Simulation summary

Formula; Symmetry; System; Theory; Remark; Result; observed
cubic LiBr(110) on an orthorhombic Ag2GeS3(100) substrate; -; -; r²SCAN+rVV10 with HSE06 band edges; -; "band offset VBM(film) − VBM(substrate) -1.12 eV; band offset CBM(film) − CBM(substrate) 3.39 eV"; -
AgVOF4; P21/c; -; r²SCAN with spin–orbit coupling; The holes are so heavy that they may hop rather than move in bands, which the calculation assumes; "electrical conductivity per relaxation time σ/τ of the undoped material in its most conductive direction at 900 K 0.00020 ×10¹⁸ per Ω m s; electrical conductivity divided by relaxation time (undoped, second-best conducting axis, 900 K) 0.00018 ×10¹⁸ per Ω m s"; -
ordered AlP0.5Sb0.5; Pmc21; uniaxially strained by -1.2% along [001]; r2SCAN meta-GGA; without LO-TO splitting; maximum zone-center phonon frequency (no LO-TO splitting) 428 cm-1; -
Mg8Ir2Ga; C2/m; -; r2SCAN meta-GGA; -; "unscreened plasma energy of the conduction electrons 3.86 eV; smallest principal Drude plasma energy ħω_p 3.26 eV; lowest plasmon energy ħω_pl 12.54 eV; plasmonic quality factor −ε_1/ε_2 at 633 nm 0.37; solar energy absorption of an opaque layer 35 %; visible light transmittance of a 10 nm film 19 %"; -
Y4Ga2O; I4/mmm; -; WC; doubtful: the average over energy may be far from the value at the Fermi level itself, and can even change the other way; N(E) within ~0.2 eV of E_F 0.517 states/eV per atom; -
thallium monotelluride; Fm-3m; -; G0W0@r²SCAN; -; electron inelastic mean free path λ at 5 eV in the G0W0 approximation 2.6 nm; -
Li2ZnW2O8; P-1; evaluated at temperature T = 300 K; r2SCAN meta-GGA; -; "median mean free path of heat-carrying phonons 16 nm; thermal-conductivity-weighted median phonon group velocity 2.7 km s⁻¹; median phonon scattering time for heat-carrying modes 5.9 ps"; -
PdSe2O5; C2/c; -; r²SCAN with spin–orbit coupling; The undoped crystal's own electrons and holes change the coefficient by 10 μV/K or more up to 10¹⁸ per cm³ at 900 K, and the second set's often at heavier doping and lower temperature too. Those values hang on the gap, and on giving electrons and holes the same relaxation time. r2SCAN usually makes a gap too narrow. HSE06 gives these bands a gap of 2.84 eV; "intrinsic Seebeck coefficient at 600 K with DOS scattering -416 uV/K; intrinsic Seebeck coefficient at 900 K with DOS scattering -275 uV/K"; -
tetragonal CaMoO4(001)/orthorhombic Ca3VN3(100) stack; -; -; r²SCAN+rVV10; -; "ideal work of separation 0.663 J/m²; minimum interfacial distance 2.43 Å; interfacial dipole 1.76 eV"; -
La4PS3; I4/mmm; -; r²SCAN+rVV10; -; enthalpy of formation -2.34 eV per atom; -
LaSCl; P21/c; -; r²SCAN with spin–orbit coupling; -; "valence-band spin splitting 0.00 meV; k-linear spin-splitting coefficient of the valence band 0.00 eV Å; magnitude of the conduction-band spin splitting 0.00 meV; CB spin-splitting coefficient α 0.00 eV Å"; -
Si25C23; P3m1; neutral point defect V_Si, silicon chemical potential at its upper limit; r2SCAN meta-GGA; -; E_form -0.76 eV; -
RbLaSnBr6; P312; -; r2SCAN meta-GGA; -; "lowest zone-centre optic mode frequency (negative when imaginary) 11.06 cm-1; mean high-frequency relative permittivity 3.187; polarization-averaged long-wavelength refractive index 1.785; signed birefringence (n_ε − n_ω) -0.163"; -
CsInO2; I-42d; -; r2SCAN meta-GGA; -; "E_above_hull 2 meV/atom; energy of cohesion 3.87 eV per atom; density 5.52 g/cm³"; -
InAsSe; Pnma; -; r²SCAN+rVV10; -; enthalpy of formation -0.41 eV per atom; -
stishovite (silica); -; -; r2SCAN meta-GGA; -; "rigidity modulus 226 GPa; tensile modulus 547 GPa"; shear modulus 220 GPa (ultrasonic sound velocities), Young's modulus 536.16 GPa (stishovite, 298 K, isotropic aggregate average from single-crystal elastic constants)